At the r2SCAN+rVV10 level, C6H10Cl2N2 in C2/c shows an average volume per atom of 10.1 A^3/atom. In the lab, it shows a volume of 10.42 Å³/atom (100 K, diffraction).
At the optPBE-vdW level, ZnHg3Se2Te2 in R3m shows an average volume per atom of 32.4 A^3/atom.
According to r2SCAN meta-GGA, IrZn2CaO6 in C2/c has an average volume per atom of 12.2 A^3/atom.
At the vdW-DF-cx level, MoTiS3Se in P3m1 shows an average volume per atom of 18.7 A^3/atom.
According to optB86b-vdW, A15 Cr3Ga in Pm-3n has an average volume per atom of 11.8 A^3/atom. Experiment gives Cr3Ga (Pm-3n) a volume of 12.58 Å³/atom (diffraction).
According to r2SCAN meta-GGA, Zr2MnRh in Immm has an average volume per atom of 16.8 A^3/atom.
According to r2SCAN meta-GGA, Ga4Au5Ca2 in Fmmm has an average volume per atom of 20.7 A^3/atom.
According to DFT-LDA, In9Er7O24 in R-3 has an average volume per atom of 13.2 A^3/atom.
According to r2SCAN+SOC, SnInAg2Ba in I-4m2 has an average volume per atom of 26.9 A^3/atom.
At the r2SCAN meta-GGA level, Zn8Ca3Sr in P3m1 shows an average volume per atom of 20.1 A^3/atom.
At the BEEF-vdW level, Sn3YN4 in P63/mmc shows an average volume per atom of 15.1 A^3/atom.
According to r2SCAN meta-GGA, AlZr4N2 in Cmcm has an average volume per atom of 15.8 A^3/atom.
At the r2SCAN meta-GGA level, MnNaAs in P4/nmm shows an average volume per atom of 20.5 A^3/atom. In experiments on it, the volume is 20.87 Å³/atom (diffraction).
According to r2SCAN meta-GGA, Ca2Cu4AsP3 in P-4m2 has an average volume per atom of 16.1 A^3/atom.
At the DFT-LDA level, LaY2RhPd2Sn3 in Amm2 shows an average volume per atom of 21.1 A^3/atom.
At the DFT (PBEsol) level, AlCr in Cmcm shows an average volume per atom of 12.9 A^3/atom.
At the DFT (PBEsol) level, ZnNiFe2N in P4/mmm shows an average volume per atom of 10.4 A^3/atom.
At the r2SCAN+rVV10 level, Cu3NiCo2As3 in Amm2 shows an average volume per atom of 12.7 A^3/atom.
According to r2SCAN+D3(BJ), GaInSe2 in C2/m has an average volume per atom of 27.2 A^3/atom.
According to r2SCAN meta-GGA, Fe3Mn in Imm2 has an average volume per atom of 12.8 A^3/atom.
At the r2SCAN+rVV10 level, NiWO4 in P2/c (remark: not the ground state) shows an average volume per atom of 10.5 A^3/atom. When NiWO4 (P2/c) is measured, the volume is 10.65 Å³/atom (diffraction).
At the BEEF-vdW level, C2F6S in P21/m shows an average volume per atom of 14.3 A^3/atom.
According to HSE06 hybrid DFT, InTl2ScCl6 in R3 has an average volume per atom of 32.9 A^3/atom.
At the B3LYP level, cubic Laves phase Rh2Gd shows an average volume per atom of 18.4 A^3/atom.
At the MACE-MPA-0 (machine-learned potential) level, TaTiNbMo5 in Fmm2 shows an average volume per atom of 16.4 A^3/atom.
At the r2SCAN meta-GGA level, SnGe2Si5 in Pmm2 (-3.6% biaxial strain in the (100) plane) shows an average volume per atom of 21.3 A^3/atom.
At the r2SCAN meta-GGA level, RbBaNpO4 in I4mm shows an average volume per atom of 18.7 A^3/atom.
At the r2SCAN meta-GGA level, SnZnAsP in Cc shows an average volume per atom of 23.9 A^3/atom.
At the r2SCAN meta-GGA level, CuPd9Sc2 in P4/mmm shows an average volume per atom of 15.2 A^3/atom.
At the optB88-vdW level, BiSbSe3 in P2/m shows an average volume per atom of 29.4 A^3/atom.
According to MS1, Al5As4Sb in I-4m2 (under uniaxial strain of -1% in the [001] direction) has an average volume per atom of 24.4 A^3/atom.
At the r2SCAN+rVV10 level, C11H14O8 in P21 shows an average volume per atom of 9.3 A^3/atom.